Simulation summary

Within r2SCAN+rVV10, (HfO2)0.56(ZrO2)0.39(TiO2)0.05 glass (remark: a learned potential made the glass) is found to have a κ_min (Cahill-Pohl, 300 K) of 0.96 W/m·K, a Cahill–Pohl κ_min(T → ∞) of 1.1 W/m·K, a speed of sound (longitudinal) of 5.09 km s⁻¹ and a transverse sound velocity of 2.62 km s⁻¹.

orthorhombic V12NiSn3 (space group Pmmm) was studied in r²SCAN, where its largest on-site spin moment (sphere-integrated) equals 1.29 μB, its mean spin splitting ⟨ΔEs⟩ of the filled bands (topmost 1 eV) equals 0.028 eV, its mean spin splitting ⟨ΔEs⟩ of the empty bands (lowest 1 eV) equals 0.034 eV and its maximum current spin polarization equals 9 %.

a (111)-oriented L21 Co2FeAl surface was studied in r²SCAN, where its E_surf equals 3.0 J/m^2.

Within B3LYP, coesite (SiO2) (-1% biaxial strain in the (010) plane) is found to have a calculated lowest direct band-gap energy E_dir of 8.363 eV. When unstrained SiO2 (P42/mnm) is measured, the optical gap is 8.75 eV (single crystal, 290 K, optical absorption threshold).

rhombohedral CaBr2 (space group R-3m) (on the lattice of SrBr2) was studied in MS1, where its mh* (harmonic average over directions) equals 1.269 m0.

monoclinic ZnInGeAs3 (space group Cm) (at 300 K) was studied in r2SCAN+rVV10, where its phonon thermal conductivity along the a axis equals 13 W/m·K, its lattice thermal conductivity along the b axis equals 16 W/m·K and its κL along c equals 13 W/m·K.

Within r2SCAN with HSE06 band edges, a vacant N site in tetragonal Hf2ON2 (space group I4/mmm) (remark: further charges may be stable) is found to have a zero-phonon line for electron capture in charge state +2 of 1.88 eV, an E_rel (e⁻ capture at q = +2) of 0.49 eV, an average phonon energy for electron capture in charge state +2 of 58 meV, a Huang–Rhys factor (lower bound) for electron capture in the +2 charge state of 8.4 and a vertical emission energy for radiative electron capture by the +2 state of 1.39 eV.

rhombohedral CsGeCl3 (space group R3m) was studied in r2SCAN+rVV10, where its Vzz(Cs) equals 0.152 ×10²¹ V/m², its Cs quadrupolar asymmetry parameter ηQ equals 0.00, its abs(CQ) for Cs equals 0.013 MHz, its highest NQR transition frequency for Cs equals 0.003 MHz, its Vzz(Ge) equals -5.95 ×10²¹ V/m² and its Ge quadrupolar asymmetry parameter ηQ equals 0.00.